Simulation summary

tetragonal WPtAl (I-4m2), neutral C interstitial (C_{i}), 24-atom cell, from the pure elements
functional: mBEEF
remark: doubtful: it includes the strain energy of another functional's geometry
E_form: 1.4 eV

tetragonal TiCu2Si2 (I4/mmm)
functional: DFT-r2SCAN
ρλ along the worst axis: 39.3 ×10⁻¹⁶ Ω m²

double perovskite Sr2CrTaO6(110) surface, outermost layer a half-occupied layer of O, subsurface Sr2CrTaO2, from the bulk band edges
functional: DFT-HSE06
E_vac − E_VBM: 6.7 eV

rhombohedral Ba2La4SO7 (R3m), +4.5% biaxial strain in the (0001) plane
functional: DFT-PBEsol
calculated lowest direct band-gap energy E_dir: 3.368 eV

orthorhombic CsHBrCl (Ima2)
functional: DFT-HSE06
calculated E_gap: 5.9 eV

cubic HfRu2Sn (Fm-3m), on the lattice of TiRu2Sn
functional: DFT-HSE06
remark: doubtful
calculated lowest direct band-gap energy E_dir: 0.467 eV

tetragonal TaRhNiCu (I-4m2)
functional: DFT-r2SCAN
V/N: 13 Å³ per atom

cubic TiFeCuSn (F-43m)
functional: DFT-r2SCAN
formation energy: -0.1 eV atom⁻¹

Ti4VRh3 (I4/mmm)
functional: DFT-r2SCAN
shear elastic modulus: 70.7 GPa
modulus of elasticity in tension: 189 GPa
Poisson's ratio: 0.34
ρ_calc: 7.85 g/cc
hydrostatic bulk modulus: 195 GPa
Ranganathan–Ostoja-Starzewski anisotropy index: 0.36

trigonal MoMn8Ru3 (P3m1)
functional: DFT-r2SCAN
B0: 134 GPa

hexagonal Mg14ZnSn (P-6m2)
functional: DFT-r2SCAN
shortest Mg–Zn bond length: 3.08 Å
shortest Mg–Mg distance: 3.09 Å
shortest Mg–Sn bond length: 3.14 Å

orthorhombic Gd2Mg2O5 (Pnnm)
functional: DFT-r2SCAN
largest atomic magnetic moment: 6.83 Bohr magnetons
saturation magnetic polarisation Js: 0.00 T
magnetic energy difference ΔE = E_other − EFM (lowest-energy other order): -3 meV per magnetic atom

orthorhombic SrCa3Te2S2 (Cmmm), -0.75% biaxial strain in the (001) plane
functional: DFT-r2SCAN
V/N: 29 Å³ per atom

HfO2 (Pca21), Si migration by the interstitial mechanism, polar orthorhombic, charge 0
functional: DFT-HSE06
migration energy along [0 0 1]: 1.39 eV

Ni3Sn-type La3Al (P63/mmc)
functional: DFT-r2SCAN
shear elastic modulus: 20.2 GPa
modulus of elasticity in tension: 51.7 GPa
Poisson's ratio: 0.28
ρ_calc: 5.95 g/cc
hydrostatic bulk modulus: 38.7 GPa
Ranganathan–Ostoja-Starzewski anisotropy index: 0.17
observed: density = 5.971 g/cm³ (hexagonal, X-ray density)

amorphous germanium-tellurium-selenium (9 at.% Ge, 37 at.% Te and 54 at.% Se)
functional: DFT-r2SCAN
remark: a learned potential made the glass
low-frequency dielectric constant: 17.625

cubic MgVCoRu (F-43m)
functional: DFT-r2SCAN
optical reflectivity R at 450 nm: 64 %
optical reflectivity R at 550 nm: 64 %
optical reflectivity R at 633 nm: 65 %
optical reflectivity R at 650 nm: 65 %

tetragonal V8N (P42/mnm)
functional: DFT-r2SCAN
EFG Vzz (N): -1.88 ×10²¹ V/m²
nitrogen electric field gradient (EFG) asymmetry parameter: 0.24
absolute value of the nuclear quadrupole coupling constant of nitrogen: 0.930 MHz
highest pure quadrupole resonance frequency of nitrogen: 0.754 MHz

monoclinic Ca3Pd4Ga2 (C2/m)
functional: DFT-r2SCAN
elastic modulus c11: 84.5 GPa
elastic modulus c12: 51.9 GPa
elastic modulus c13: 48.5 GPa
elastic modulus c22: 141 GPa
elastic modulus c23: 64.0 GPa
elastic modulus c33: 107 GPa

B2 RhIn
functional: DFT (LDA)
V/N: 16 Å³ per atom
observed: volume = 16.32 Å³/atom (diffraction)

a-Si29.1Sr4.3Mg2.1O64.5
functional: a learned potential
volumetric mass density: 2.511 g/cc
number density (ρN): 66.507 atoms/nm³
average cation coordination: 4.340

orthorhombic Sr4Ni (Cmce)
functional: r2SCAN+rVV10
Im ε_inter at ħω = 0.5 eV: 67
Im ε_inter at ħω = 0.75 eV: 46
Im ε_inter at ħω = 1 eV: 28
Im ε_inter at ħω = 1.25 eV: 21
Im ε_inter at ħω = 1.5 eV: 14
Im ε_inter at ħω = 2 eV: 8.4

rhombohedral CaBiO3 (R3)
functional: DFT-r2SCAN
elastic modulus c15: -2.8 GPa

orthorhombic Na3MnOS3 (Cmc21)
functional: DFT-r2SCAN
magnetic moment per atom: 0.2 μ_B/atom